First-principles data

formula  space group  theory  volume [Å³/atom]  expt.
BaMgO2  P4/nmm  rigid-ion Morse (force field)  15  -
Ag2SeO4  Fddd, orthorhombic  r²SCAN  15  volume = 14.60 Å³/atom (diffraction)